Computed values

With BLYP, we obtain for Ti3Ag2NiGaAl2 in Amm2 (remark: doubtful: it includes the strain energy of another functional's geometry) a formation energy of -0.23 eV/atom.

Calculations on Zn3CoFe8O16 in P-4m2 with r²SCAN+U yield a distance to the next valence band of its spin of 0.22 eV.

With PBEsol, we obtain for Ag2MgSnS3Se in Cm, no. 8 a lowest optical phonon at the zone centre (negative if imaginary) of 37.82 cm⁻¹.

Calculations on NiP2TeO8 in P-1, no. 2 with r²SCAN+U yield an energy above hull of 57 meV/atom, a density of 3.89 g/cm³ and a formation energy with spin-orbit coupling of -1.905 eV/atom.

Calculations on CaCu2In2S5 in P1, no. 1 with PBEsol (remark: doubtful: the gap is so narrow that the bands may be inverted) yield an electron effective mass of 0.10 m_e.

Calculations on ScMgZn2 in Fm-3m, no. 225 with r2SCAN yield an electron phonon coupling lambda of 0.26, a three lowest branches share of lambda of 42 %, a superconducting temperature of 0.00 K, a superconducting temperature anisotropic of 0.00 K, a Sommerfeld coefficient with phonon enhancement of 3.8 mJ/(K² mol of formula units) and a states of both spins at Fermi level of 0.32 per eV per atom.

With r2SCAN, we obtain for Ca4ZrTi3Si4O20 in P-1, no. 2 a distance to the next valence band of 0.01 eV.

Calculations on GdNiGa4Ge2 in R-3m with PBEsol yield a volume of 18.3 Å³/atom.

With r2SCAN, we obtain for TiCoPtGa in F-43m a colour CIELAB (L*) of 78, a colour CIELAB (a*) of -3, a colour CIELAB (b*) of 3 and a colour CIELAB (C*) of 4.

With vdW-DF3-opt2, we obtain for CuSCN in Pbca a volume of 16.1 Å³/atom. Experiment gives it a volume of 16.53 Å³/atom (diffraction).

Calculations on Cd4ZnSe5 in R3m, no. 160 with r²SCAN + spin-orbit coupling (remark: The undoped crystal's own electrons and holes change the coefficient by 10 μV/K or more up to 10¹⁸ per cm³ at 900 K, and the second set's often at heavier doping and lower temperature too. Those values hang on the gap, and on giving electrons and holes the same relaxation time. r2SCAN usually makes a gap too narrow. HSE06 gives these bands a gap of 1.45 eV) yield a undoped Seebeck coefficient (600 K) of -674 μV/K and a undoped Seebeck coefficient (900 K) of -457 μV/K.

Calculations on a (110)-oriented pyrochlore-type scandium disilicate surface with r2SCAN yield a surface energy of 1.36 J/m2.

Calculations on a (20-1)-oriented monoclinic gallium telluride surface (Te termination above Te and Te) with r²SCAN+rVV10 yield a surface energy of 0.13 J/m2.

With HSE06 + spin-orbit coupling, we obtain for mobile holes (h⁺) in ottemannite tin sesquisulfide a Seebeck coefficient at 300 K (doping 1e+18 per cm³) of 540 μV/K, a Seebeck coefficient at 300 K (doping 1e+19 per cm³) of 344 μV/K, a Seebeck coefficient at 300 K (doping 1e+20 per cm³) of 161 μV/K and a Seebeck coefficient at 300 K (doping 1e+21 per cm³) of 29 μV/K.

Calculations on In2Al3P4Sb in Cm, no. 8 with PBEsol yield a lowest optical phonon at the zone centre (negative if imaginary) of 54.27 cm⁻¹.

With PBEsol, we obtain for WMnRuAl in F-43m, no. 216 a volume of 13.2 Å³/atom.